Compound & Space group & Case & Method & Remark & Result & expt. \\
\hline
ordered AgSn$_{0.5}$Ge$_{0.5}$Se$_{2}$ & Pmn2$_{1}$ & - & r2SCAN+rVV10 & - & magnitude of C$_{Q}$(Ge) 12.6 MHz; maximum germanium nuclear quadrupole resonance (NQR) frequency 1.98 MHz & - \\
C$_{6}$H$_{12}$N$_{4}$O$_{8}$Si & P-1 & - & MACE-MPA-0+D3(BJ) (machine-learned potential) & doubtful: it relaxed to a cell whose proportions differ from the given one's by over 8% & volume per atom 10.9 Å3/atom & volume = 10.42 Å³/atom (173 K, diffraction) \\
InP (indium phosphide) & - & Se–C defect pair (Se$_\text{P}$–C$_\text{P}$) & HSE06 & - & pair binding energy (p-type limit, E$_{F}$ = E$_{v}$, energy cost of separating the pair) 0.33 eV; pair binding energy (E$_{F}$ = E$_{v}$ + E$_{g}$/2, energy cost of separating the pair) 0.33 eV; pair binding energy (n-type limit, E$_{F}$ = E$_{c}$, energy cost of separating the pair) 0.33 eV; pair binding energy (neutral defects, energy cost of separating the pair) 1.68 eV & - \\
Na$_{2}$PaScSe$_{4}$ & P2/m & - & r2SCAN & - & Fermi-level DOS projected onto Sc 3d orbitals (per eV per Sc atom) 0.89; Fermi-level DOS projected onto Pa 6d orbitals (per eV per Pa atom) 0.37; Fermi-level DOS projected onto Pa 5f orbitals (per eV per Pa atom) 1.37; Fermi-level DOS projected onto Se 4p orbitals (per eV per Se atom) 0.042 & - \\